{"formula": "BaSnF6", "sg": "Fm-3m", "case": "+0.8% isotropic strain within the (001) plane", "xc": "PET-MAD-S 1.6 (machine-learned potential)", "lowest optical phonon at the zone centre (negative if imaginary) [cm⁻¹]": 28.03}
{"formula": "Bi2O2Se", "sg": "I4/mmm", "case": "at a pressure of 7.5 GPa", "xc": "r²SCAN", "lowest optical phonon at the zone centre (negative if imaginary) [cm⁻¹]": 74.48, "mean lattice thermal conductivity at 300 K [W/(m K)]": 5.145, "lattice thermal conductivity across the c axis at 300 K [W/(m K)]": 6.146, "lattice thermal conductivity along the c axis at 300 K [W/(m K)]": 3.141, "mean lattice thermal conductivity at 300 K with a single isotope of each element [W/(m K)]": 5.218, "experiment": "Bi2O2Se (I4/mmm) at ambient pressure: thermal conductivity = 1 W/(m K) (polycrystal, 295 K, measured total); Bi2O2Se (I4/mmm) at ambient pressure: thermal conductivity = 1.74 W/(m K) (single crystal, in the basal plane, 300 K, frequency-domain thermoreflectance), thermal conductivity = 0.92 W/(m K) (single crystal, along c, 300 K, frequency-domain thermoreflectance)"}
{"formula": "Cd3SnSe4", "sg": "I-42m", "xc": "LDA", "lowest optical phonon at the zone centre (negative if imaginary) [cm⁻¹]": 30.09}
{"formula": "CaAgO2", "sg": "P4/mmm", "xc": "MACE-MPA-0 (machine-learned potential)", "lowest optical phonon at the zone centre (negative if imaginary) [cm⁻¹]": -78.18}